Experimental results

C18H15N2 (P-1, Z = 2, 296 K, diffraction) by measurement -> unit cell volume 720.3 Å³
NaBeSb (Ni2In type, P63/mmc, 6 atoms per cell, X-ray diffraction) by measurement -> unit cell volume 138.6 Å³
LaRu2As2 (I4/mmm, Z = 2, 295 K, powder X-ray diffraction) by measurement -> unit cell volume 185.2 Å³
Ba2TmRuO6 (Fm-3m, Z = 4, 100 K, neutron powder diffraction) by measurement -> unit cell volume 569.3 Å³
NbCr2 (Fd-3m, Z = 8, diffraction) by measurement -> unit cell volume 339.2 Å³
YOs2 (hexagonal Laves C14, MgZn2-type, P63/mmc, 12 atoms per cell, 300 K, powder XRD) by measurement -> unit cell volume 214.4 Å³
IrSi3 (hexagonal, P63mc, 8 atoms per cell) by measurement -> unit cell volume 108.8 Å³
La2MgTiO6 (P21/c, 20 atoms per cell, diffraction) by measurement -> unit cell volume 241.9 Å³
NaNdSe2 (NaFeO2 type, R-3m, hexagonal axes, Z = 3) by measurement -> unit cell volume 325.7 Å³
Pt2ZnCd (P4/mmm, 4 atoms per cell, Guinier powder diffraction) by measurement -> unit cell volume 60.89 Å³
Mn2VGa (L21, Fm-3m, 16 atoms per cell, 298 K) by measurement -> unit cell volume 205.9 Å³
Dy (hcp, P63/mmc, 2 atoms per cell) by measurement -> unit cell volume 63.04 Å³
In2O3 (cubic bixbyite, Ia-3, 80 atoms per cell, single crystal, melt-grown) by measurement -> unit cell volume 1037 Å³
ZrCo2 (C15, Fd-3m, Z = 8) by measurement -> unit cell volume 328.5 Å³
C7H5N5 (P21/m, Z = 2, 296 K, diffraction) by measurement -> unit cell volume 370.5 Å³
Sn3P2O8 (P21/c, Z = 4, diffraction) by measurement -> unit cell volume 876.4 Å³
Mn3O4 (cubic spinel (β), Fd-3m, Z = 8, 1543 K) by measurement -> unit cell volume 645 Å³
Ni2FeS4 (spinel, Fd-3m, Z = 8) by measurement -> unit cell volume 842.6 Å³
Cs2SrV4O12 (P4/mmm, 19 atoms per cell, diffraction) by measurement -> unit cell volume 349.7 Å³
ThGeO4 (zircon, I41/amd, 24 atoms per cell, powder, 1273 K, X-ray diffraction) by measurement -> unit cell volume 346.9 Å³
SrTiO3 (Pm-3m, 5 atoms per cell, single crystal) by measurement -> unit cell volume 60.24 Å³
NaH (Fm-3m, Z = 4, diffraction) by measurement -> unit cell volume 116.2 Å³
Nb21S8 (Nb21S8 type, tI58, I4/m, 58 atoms per cell) by measurement -> unit cell volume 947.4 Å³
W3Si (A15, Pm-3n, Z = 2) by measurement -> unit cell volume 118.4 Å³